formula & symmetry & case & experiment & functional & remark & result \\
\hline
CePtAl2 & Cmcm & - & - & DFT-r2SCAN & - & 5d orbital population per Ce atom (occupied states) 2.2; DOS-weighted average of E − E_F over occupied Ce 5d states -2.19 eV; 4f orbital population per Ce atom (occupied states) 1.1; DOS-weighted average of E − E_F over occupied Ce 4f states -0.28 eV; 5d orbital population per Pt atom (occupied states) 8.9; DOS-weighted average of E − E_F over occupied Pt 5d states -4.14 eV \\
C2H5N11O2 & P-1 & P = 1.5 GPa & C2H5N11O2 (P-1) at ambient pressure: volume 10.44 Å³/atom (153 K, diffraction) & r2SCAN+D3(BJ)-ATM & - & V/N 9.5 A^3/atom \\
CuCAsS & R3m & - & - & AM05 & - & V/N 20.2 A^3/atom \\
La2Hf2O5Se2 & I4/mmm & - & - & revTPSS & - & calculated band gap E_g 1.88 eV \\
AlCs3O3 & P21/c & (110) surface plane, Cs termination above Cs, O (out of CsO), CsO, Cs, AlO, O, AlO, Cs, O (out of CsO) and CsO, from the bulk band edges & - & DFT-r2SCAN & - & valence band maximum below the vacuum level 2.58 eV \\
Ga3AlAg6 & Cm & - & - & DFT (LDA) & doubtful & density of states N(E) averaged over approximately E_F ± 0.2 eV 0.326 states/eV per atom \\
Rh3FeV2 & Cmmm & - & - & DFT-r2SCAN & - & μ_0M 0.086 T; P(E_F) -38 % \\
W2Cu & P-3m1 & - & - & BEEF-vdW & - & V/N 15.1 A^3/atom \\